Computed values

r2SCAN+rVV10 gives BaAsSe3 in P21/c a volumetric mass density of 4.96 g/cc, an energy above the lowest-energy combination of other phases of 11 meV per atom and an E_coh of 3.77 eV per atom. HSE predicts that orthorhombic MgSiAsP in I212121 has a calculated energy gap of 1.86 eV. PBEsol, at 300 K with vibrations gives hexagonal ScTi2B6 in P6/mmm a PBEsol volume at 300 K including vibrational effects of 8.92 Å³ per atom. r2SCAN+rVV10 predicts that spinel CdIn2Se4 in Fd-3m has a formation energy from the elements of -0.71 eV per atom. r²SCAN gives trigonal LaYCu2Ge2 in P-3m1 (element: H) a mean binding energy of hydrogen in the interstices of 0.32 eV per atom, a relative volume change on filling with hydrogen of 2.4 %, a hydrogen uptake in atoms per formula unit of 2, an energy above the convex hull of competing phases when fully loaded with hydrogen of 26 meV per atom and a magnitude of ΔV per incorporated H atom of 1.4 Å³. r²SCAN gives hexagonal BaZnSn in P63/mmc a cell volume per atom of 31.7 Å³ per atom. Experimentally, it has a volume of 31.37 Å³/atom (diffraction). r²SCAN gives orthorhombic SrPtIn2 in Cmcm a volumetric mass density of 8.66 g/cc, an energy above the lowest-energy combination of other phases of -33 meV per atom, an E_coh of 3.87 eV per atom and a total DOS at the Fermi energy of 0.41 per eV per atom. r²SCAN gives Sr3Zr2O7 in I4/mmm a volumetric mass density of 5.16 g/cc, an energy above the lowest-energy combination of other phases of 37 meV per atom and an E_coh of 6.49 eV per atom. GGA-PBE gives orthorhombic La2CuScS5 in Cmc21 (no spin) a volumetric mass density of 4.75 g/cc and an E_coh of 5.31 eV per atom. GGA-PBEsol predicts that trigonal K2PdC2 in P-3m1 (+1% uniaxial strain along [0001]) has an electron effective mass of 0.38 m₀. LDA predicts that RbN3 in P4/mmm has a calculated smallest valence-to-conduction band gap at the same k-point of 3.599 eV. r²SCAN gives trigonal Tl4As2O7 in P-3m1 an electron density-of-states effective mass of 0.72 m₀, a m*e along the lightest axis of 0.44 m₀, a maximum directional electron effective mass of 0.53 m₀, an energy separation to the next conduction band at the CBM of 1.64 eV, a hole density-of-states effective mass of 4.96 m₀ and a lowest hole effective mass in any crystal direction of 0.71 m₀. r2SCAN+U predicts that tetragonal KCoO2 in P41212 has a volumetric mass density of 3.43 g/cc and an energy above the lowest-energy combination of other phases of 44 meV per atom. Experimentally, KCoO2 (tetragonal, P4/nmm) has a density of 3.65 g/cm³ (powder, directly measured, not X-ray density). r²SCAN predicts that orthorhombic SrMo2O7 in Fmm2 has a volumetric mass density of 5.10 g/cc, an energy above the lowest-energy combination of other phases of 154 meV per atom and an E_coh of 5.63 eV per atom. GW (G0W0@PBE) predicts that antifluorite Na2S in Fm-3m has a calculated smallest valence-to-conduction band gap at the same k-point of 4.217 eV. rev-vdW-DF2 gives tetragonal ZnPb4SSe4 in I4mm (remark: doubtful: the gap is so narrow that the bands may be inverted) an electron effective mass of 0.20 m₀. HSE (25% exact exchange in Si, 33% in Ge) defect energies with mass action predicts that SiGe grown at 900 °C with 10% Ge and B doping of 10^18.5 cm⁻³ has a log10 of the hole concentration in cm⁻³ of 18.50 and a thermodynamic supersaturation of -0.145 eV. DD-r2SCANH with spin-orbit coupling predicts that rhombohedral K3Cu3N2 in R-3m has an excess of the smallest direct bandgap over the fundamental bandgap at the DD-r2SCANH level of 0.10 eV. r²SCAN predicts that rhombohedral TlTaF6 in R-3 has a cell volume per atom of 19.5 Å³ per atom. MS2 gives cubic vanadium metal in Im-3m a DOS within ~0.2 eV of EF of 1.756 states/eV per atom, an average Fermi velocity of 3.995 10⁵ m/s, a modulus of rigidity (Hill average) of 29.63 GPa, an E_VRH of 85.02 GPa, a C11 of 296.9 GPa and a C12 of 176.1 GPa. Experimentally, it has a shear modulus of 47.41 GPa (298 K, quasi-isotropic), a Young's modulus of 128 GPa (bcc), a C11 of 230.98 GPa (single crystal, 300 K, adiabatic) and a C12 of 119 GPa (bcc). r²SCAN gives monoclinic Fe4RhPd3 in C2/m a total magnetic moment per atom of 1.84 μ_B/atom. r2SCAN+rVV10 predicts that RbKF6 in I422 has a calculated energy gap of 2.99 eV. r²SCAN gives Ba2PtTiO6 in Fm-3m a volumetric mass density of 7.91 g/cc, an energy above the lowest-energy combination of other phases of 19 meV per atom and an E_coh of 5.71 eV per atom. r²SCAN predicts that tetragonal ThCo2Ge2 in I4/mmm has a largest local moment of 0.99 μ_B, a volume magnetization μ0M of 0.25 T, a magnitude of the spin polarization at the Fermi level of 7 % and an energy by which FM order is favored over the best competing order of 8 meV per magnetic atom.